First-principles data

orthorhombic UNiKS3 (space group #63); HSE; calculated band gap: 1.75 eV
Cu2Ga3 (space group C2/c); r²SCAN; CIE L*: 88; CIE 1976 a* coordinate: 1; b* value: -2; C*ab: 2
monoclinic Ga7Cu3Se12 (space group #8); r²SCAN; EF-referenced center of mass of the occupied Se 4p partial DOS: -4.21 eV
trigonal Si3GeSn2 (space group #156), under biaxial strain of -3% in the (0001) plane, other dimensions fixed; HSE; near-Fermi-level density of states (DOS, window half-width ≈ 0.4 eV): 0.122 states/eV per atom
HfZr3Ta2W2Si4 (space group Pm); r²SCAN; near-Fermi-level density of states (DOS, window half-width ≈ 0.4 eV): 0.265 states/eV per atom; enthalpy of mixing ΔH_mix from the Pmn21 end members Hf2TaWSi2 and Zr2TaWSi2: 0.377 meV atom⁻¹
hexagonal Hf3N (space group #182); HSE; frequency of the lowest Γ-point optical mode (negative values denote imaginary frequencies): 91.76 cm⁻¹
CaLaMg2Co (space group P4/mmm); r²SCAN; plasma frequency: 3.05 eV; r.m.s. Fermi speed: 4.24 ×10⁵ m/s; ρ0 × λ: 24.2 ×10⁻¹⁶ Ω m²; minimum plasma frequency: 2.27 eV; maximum plasma frequency: 4.18 eV; ρλ product along the best axis: 13.3 ×10⁻¹⁶ Ω m²
tetragonal CuFe (space group #123); TPSS; magnetic moment per atom: 1.38 μB/atom; vs experiment: CuFe (alloy, Fm-3m): saturation moment per atom = 1.162 μB (0 K, saturation magnetization)